Computed values

BaZnO2 (barium zinc oxide) (R-3m), 1 GPa by DFT (PBEsol) -> calculated smallest direct gap 3.164 eV
BaSr3S4 (P4/mmm), (110) facet, 12.2 Å thick film by HISS -> calculated smallest direct gap 3.715 eV
ClBr (P21/c) by r2SCAN+rVV10 -> calculated smallest direct gap 1.666 eV
Zn4S2SeTe (Pm), under biaxial strain of -2.4% in the (001) plane, other dimensions fixed by GW (G0W0@r2SCAN) -> calculated smallest direct gap 1.952 eV
LiLa2NbO6 (P21/c), +1.5% [001]/[010] shear strain by r2SCANh -> calculated smallest direct gap 5.018 eV
SiGe (P21) by HSE06 hybrid DFT -> calculated smallest direct gap 1.496 eV
LuOBr (lutetium oxide bromide), free-standing 2D crystal, bilayer, parallel stacking, Br over Br by r2SCAN+D4 -> calculated smallest direct gap 4.469 eV
C12H10P2Te2 (P1) by SOGGA11-X -> calculated smallest direct gap 3.182 eV
In2Al3As3Bi2 (Imm2) by HSE06 hybrid DFT -> calculated smallest direct gap 0.225 eV
SrCaS2 (R-3m), under biaxial strain of +3% in the (10-10) plane, other dimensions fixed by DD-RSH-CAM -> calculated smallest direct gap 4.842 eV
SrAgAsO4 (Cmcm), in the CaAgAsO4 lattice by r2SCAN+D3(BJ)-ATM -> calculated smallest direct gap 2.893 eV
beta-triberyllium dinitride, (10-10) facet, 7.4 Å thick film by r2SCAN+D3(BJ)-ATM -> calculated smallest direct gap 3.343 eV; vs experimental value: Be3N2 (Ia-3): band gap = 3.8 eV (film, ellipsometry)
NiMoF6 (R-3), +2.4% uniaxial strain along [0001], other dimensions held by M06-SX -> calculated smallest direct gap 2.947 eV, largest spin moment on one atom 1.835 μB
Cd3Zn2STe4 (Cm), 3 GPa by DD-RSH-CAM -> calculated smallest direct gap 1.952 eV
SrMgO2 (P4/nmm), in the BaMgO2 lattice by evGW0@r2SCAN -> calculated smallest direct gap 4.975 eV
Y2O2Te (I4/mmm) by HSE06 hybrid DFT -> calculated smallest direct gap 3.067 eV
Na2SeO4 (Cmcm), on the lattice of Na2SO4 by DFT (PBEsol) -> calculated smallest direct gap 3.651 eV
CdMgZnSSe2 (Cc), +1.5% uniaxial strain along [010] by HSE06 hybrid DFT -> calculated smallest direct gap 2.639 eV
MgCd2HgSe4 (Amm2) by HSE03 -> calculated smallest direct gap 1.101 eV
CdZn3S4 (Amm2), in the MgZn3S4 lattice by HSE06 hybrid DFT -> calculated smallest direct gap 2.970 eV; vs experimental value: Cd0.25Zn0.75S (alloy, P63mc): band gap = 3.2 eV (film, optical absorption)
K2NiF4-type Ba2ZrO4 by r2SCAN meta-GGA -> calculated smallest direct gap 3.750 eV
K3NaMoWO8 (P3m1) by HSE06 hybrid DFT -> calculated smallest direct gap 6.361 eV
Pb2MgSnTe4 (P2/m) by LDA (VWN) (remark: doubtful: the gap is so narrow that the bands may be crossed or inverted) -> calculated smallest direct gap 0.396 eV
In2C3N6 (C2/m), +3% uniaxial deformation along [100] by HSE06 hybrid DFT -> calculated smallest direct gap 2.785 eV